Simulation summary

compound  space group  case  functional  remark  result  expt.
ordered Na1.5Li0.5ThS3  C2/m  -  r2SCAN  -  electron effective mass for density of states calculations 1.5 m_e; effective density of states in the conduction band at 300 K 4.8e+19 cm^-3; gap to the next-higher conduction band 0.24 eV; mh* 3.5 m_e; mdh* 11 m_e; valence band effective density of states Nv at 300 K 9.5e+20 cm^-3  -
ordered Hg0.2Zn0.8S0.8Se0.2  R3m  -  HISS  -  computed lowest direct band-gap energy E_dir 1.509 eV  -
ordered Ba0.5Sr0.5Hf0.5Zr0.5O3  P21  electron transport  r2SCAN+SOC  -  Seebeck coefficient at 600 K and a carrier concentration of 1e+18 cm⁻³ -614 uV/K; Seebeck coefficient at 600 K and a carrier concentration of 1e+19 cm⁻³ -418 uV/K; Seebeck coefficient at 600 K and a carrier concentration of 1e+20 cm⁻³ -235 uV/K; Seebeck coefficient at 600 K and a carrier concentration of 1e+21 cm⁻³ -101 uV/K  -
C4H6ClLiO6  P-1  -  r2SCAN+rVV10  -  incompressibility 16 GPa  -
hexagonal barium titanium trisulfide  P63/mmc  -  r2SCAN  -  Δa/a0 in percent at a ΔV/V0 of 1% 0.36; percent expansion of the c axis for 1% volume expansion 0.27  -
P42/mnm GeO2(110) on F-43m InAs(110)  -  -  r2SCAN+rVV10  -  W_sep 1.11 J m⁻²; minimum distance across the interface d_min 2.16 Å; potential step due to the interface dipole 1.48 eV  -
Ba4SeS3  P2/m  -  r2SCAN+rVV10  -  hull distance 71 meV atom⁻¹; cohesive energy per atom 4.97 eV atom⁻¹; crystallographic density Dx 4.56 g/cm^3  -
LaS(100)/WB2(0001), coincidence cell 2  -  -  r2SCAN+rVV10  -  W_sep 2.48 J m⁻²; minimum distance across the interface d_min 2.68 Å; contact potential difference Φ(LaS) − Φ(WB2) -4.38 eV  -
La2BaSe4  I-42d  -  r2SCAN+rVV10  -  upper limit of the phonon spectrum 210 1/cm; highest zone-center longitudinal optical phonon frequency 210 1/cm; first moment of the normalized phonon density of states 116 1/cm; Debye temperature from the first moment of the phonon density of states 223 K; maximum phonon gap width Δω_max 0 1/cm; zero-point energy 21.7 meV atom⁻¹  -
GdYMn2Fe2Si4  C222  -  PBEsol+SOC  -  computed energy band gap 0.00 eV  -
Ca3Pd2Cu7  R-3m  -  r2SCAN  -  imaginary part of the interband dielectric function at 3 eV 8.0; imaginary part of the interband dielectric function at 5 eV 4.7  -
MoSi2N4/MoxW1−xSe2 (x = 0.5) bilayer  -  -  r2SCAN+rVV10 with HSE06 band edges  this method failed a lab check: barrier for holes  VBM of Mo0.5W0.5Se2 relative to MoSi2N4 0.572 eV  -
NbTaSe  P4mm  P4mm order with 27% unlike pairs  PET-MAD-S 1.6 (machine-learned potential)  doubtful: it includes the strain energy of another functional's geometry  energy relative to the P4mm ordering with 54% unlike pairs 4.670 meV atom⁻¹  -
SmAsO4  I41/amd  at 300 K  r2SCAN  -  κL ∥ a (within one 100 nm grain) 6.4 W/(m·K); intragrain lattice thermal conductivity along b for a grain size of 100 nm 6.4 W/(m·K); c-axis κph within one 100 nm crystallite 8.2 W/(m·K)  -
C8H7BF3K  Pca21  -  HSE06  -  computed smallest valence-to-conduction band separation at the same k-point 4.12 eV; computed band gap in the presence of spin-orbit coupling 4.12 eV  -
RuGd-1212 (Sr2GdCu2RuO8)  P4/mbm  -  r2SCAN+U  -  n(Ru 4d) per atom summed over filled states 5.6; Ru 4d-band center vs. EF (occupied states) -4.54 eV; n(O 2p) per atom summed over filled states 5.1; O 2p-band center vs. EF (occupied states) -2.95 eV  -
(041) CrB-type tantalum monoboride surface  -  -  r2SCAN  -  specific surface energy 3.65 J m⁻²  -
Sc2GeS  R-3m  -  r2SCAN  -  reflectivity at 450 nm 38 %; reflectivity at 550 nm 44 %; reflectivity at 633 nm 43 %; reflectivity at 650 nm 44 %  -
I4/mcm Co2B(211) on P63/mmc WS2(0001)  -  -  r2SCAN+rVV10 with HSE06 band edges  this method failed a lab check: a barrier's change between two metals on one substrate  barrier height ΦBn 0.61 eV; barrier height ΦBp 0.89 eV  -
MnZnMg14O16  Pmmm  -  r2SCAN+U  -  NN Mg–O separation 2.05 Å; NN Zn–O separation 2.07 Å; NN Mn–O separation 2.11 Å  -
TaMg2LaN4  Pmn21  -  r2SCAN  -  Δa/a0 in percent at a ΔV/V0 of 1% 0.01; percent change in lattice parameter b per 1% change in volume 0.61; percent expansion of the c axis for 1% volume expansion 0.38  -
ordered Ba0.25Sr0.75O2  Fmmm  -1% uniaxial strain along [001]  PET-OMAD-S (machine-learned potential)  -  strain-induced change in total energy 0.917 meV atom⁻¹; uniaxial stress σ (positive in tension) -1.877 GPa  -
(101) RuCr2V3 surface  P4/mmm  11.0 Å film  HSEsol  -  computed energy band gap 0.00 eV  -
Zn2TaHf3  P4/mmm  -  r2SCAN  -  DOS(EF) 0.72 per eV per atom  -
Pb2Tl2TeO6  C2/m  -  HSE06  -  computed smallest valence-to-conduction band separation at the same k-point 2.60 eV; computed band gap in the presence of spin-orbit coupling 2.43 eV; computed direct band gap with SOC 2.43 eV  -
C6H14CuN2O6  P21  -  r2SCAN+rVV10  -  average volume per atom 8.1 Å³ per atom  volume = 8.85 Å³/atom (296 K, diffraction)
SrHfxTi1−xO3 (x = 0.75)/BaZrO3 on LaInO3(001)  -  -  a dielectric-dependent hybrid+SOC  this method failed a lab check: barrier for electrons  CBM of BaZrO3 relative to SrHf0.75Ti0.25O3 0.396 eV  -
Hf2ZrNbN4  P2/m  -  r2SCAN  -  elastic stiffness constant C11 490 GPa; elastic stiffness constant C12 161 GPa; elastic stiffness constant C13 193 GPa; elastic stiffness constant C22 494 GPa; elastic stiffness constant C23 193 GPa; elastic stiffness constant C33 430 GPa  -
AlZn3MgLi  R3m  -  HSE06  -  computed energy band gap 0.00 eV  -
(01-13) Sn3In3Li2 surface  P-3m1  -  r2SCAN  -  specific surface energy 0.54 J m⁻²  -
WTi5O13  P21/c  -  HSE06  -  average volume per atom 10.6 Å³ per atom  -
TbBa4SbO8  Cmmm  -  r2SCAN  -  E_f -2.90 eV atom⁻¹  -